Y4Ge7 in C2221
functional: r2SCAN
calculated band gap: 0.00 eV

Na$_3$GaI$_4$ in I4/mmm, -1.5% strain applied along the [110] axis
functional: AM05
calculated band gap: 2.08 eV

YSc$_5$Se$_3$S$_3$ in Cm
functional: r2SCAN
calculated band gap: 0.00 eV

NiAu in P4/nmm
functional: r2SCAN
calculated band gap: 0.00 eV

magnesium metaphosphate in C2/c
functional: r2SCAN
calculated band gap: 6.70 eV

Zr3As2 in Pnma
functional: r2SCAN
calculated band gap: 0.00 eV

Pb$_2$Ti$_3$O$_8$ in C2/m, +1% (010) biaxial strain
functional: LDA+U
calculated band gap: 2.17 eV

SrLa$_2$Cu$_2$ZnTe$_3$Se$_3$ in Cm
functional: an optimally tuned hybrid with spin-orbit coupling
calculated band gap: 2.20 eV

Zn$_2$Ga$_2$O$_5$ in P6$_3$/mmc
functional: HSE06
calculated band gap: 3.04 eV

Li6CoOF6 in C2/m
functional: HSE06
calculated band gap: 3.93 eV

MoSe$_{1.879}$Te$_{0.121}$ in R3m, random-alloy phase
functional: HSE06
calculated band gap: 1.41 eV

Au$_6$ZnGa in Cmmm, strained +2.25% in shear between [010] and [100]
functional: BEEF-vdW
calculated band gap: 0.00 eV

smithsonite (ZnCO3) in R-3c
functional: DD-RSH-CAM with spin-orbit coupling
calculated band gap: 8.23 eV

MnB in Cmcm, -1.6% biaxial strain in the (010) plane
functional: HISS
calculated band gap: 0.00 eV
experimental value: unstrained MnB (Pnma): band gap = 0 eV (a metal, no gap)

YSn3S6 in P21/m
functional: HSE06
calculated band gap: 0.00 eV

KBaHgBi in F$\bar{4}$3m
functional: r2SCAN+rVV10
calculated band gap: 0.91 eV

SnSiO4 in I-4, +4.5% biaxial strain in the (001) plane
functional: HSE06
calculated band gap: 5.21 eV

silicon phosphide in R3m
functional: LDA
remark: doubtful: the gap is so narrow that the bands may be crossed or inverted
calculated band gap: 0.11 eV
experimental value: SiP (Cmc21): band gap = 1.71 eV

SrV$_{10}$O$_{15}$ in Cmce
functional: HSE06
calculated band gap: 1.81 eV

W4RuRhAg2 in P4/mmm, 1 + 1 superlattice
functional: HSE06
calculated band gap: 0.00 eV

PbTcI$_6$ in C2/m
functional: HSE06
calculated band gap: 1.57 eV

sodium octafluorotantalate in C2/c, +2% biaxial strain in (100), no Poisson relaxation
functional: r2SCAN
calculated band gap: 5.51 eV

monoclinic InGaAl8As4P6 in Pm, #6, -1.5% biaxial strain in the (001) plane
functional: evGW@r2SCAN
calculated band gap: 1.96 eV

PbGa$_2$HfCl$_8$ in P2/m
functional: r2SCAN+rVV10
calculated band gap: 2.64 eV

1T-SnSe2 in P-3m1
functional: HSE06
calculated band gap: 1.30 eV
experimental value: band gap = 1.05 eV (approximate value)

gray arsenic in R$\bar{3}$m, +2.4% biaxial strain in (0001), no Poisson relaxation
functional: LDA+SOC
calculated band gap: 0.00 eV
experimental value: unstrained As (amorphous): band gap = 1.18 eV (300 K)

BaMn2AsP in I4mm
functional: HSE06
calculated band gap: 1.04 eV

Sr$_2$GaTe$_4$ in P2$_1$/m
functional: r2SCAN
calculated band gap: 0.00 eV

MoReSe4 in Pmmn, sheet, 2 layers
functional: r2SCAN+D3(BJ)
calculated band gap: 0.00 eV

HgPb$_2$I$_4$ in C2/m
functional: PBEsol
calculated band gap: 1.70 eV

indium tellurate in P321
functional: HSE06
calculated band gap: 3.09 eV

BaScB$_2$O$_6$ in R$\bar{3}$
functional: PBEsol
calculated band gap: 0.00 eV